compound	space group	case	functional	result	experiment
Sn3Mg4Ba2Sb	P-4m2	119Sn Mössbauer spectrum	r2SCAN meta-GGA	⟨δ⟩ relative to CaSnO3 or SnO2 1.97 mm/s	-
pyrargyrite (Ag3SbS3)	-	-	r²SCAN+rVV10	V/N 21.9 Å³/atom	volume 21.91 Å³/atom (diffraction)
CrBaCsH6	P3m1	-	r2SCAN meta-GGA	m*h,∥c 32 m_e	-
AlKH4P4O14	P-1	-	r²SCAN+rVV10	vibrational free energy at 50 K 131 meV atom⁻¹; vibrational free energy at 100 K 130 meV atom⁻¹; vibrational free energy at 200 K 123 meV atom⁻¹; vibrational free energy at 298 K 112 meV atom⁻¹; vibrational free energy at 600 K 51 meV atom⁻¹; vibrational free energy at 1000 K -77 meV atom⁻¹	-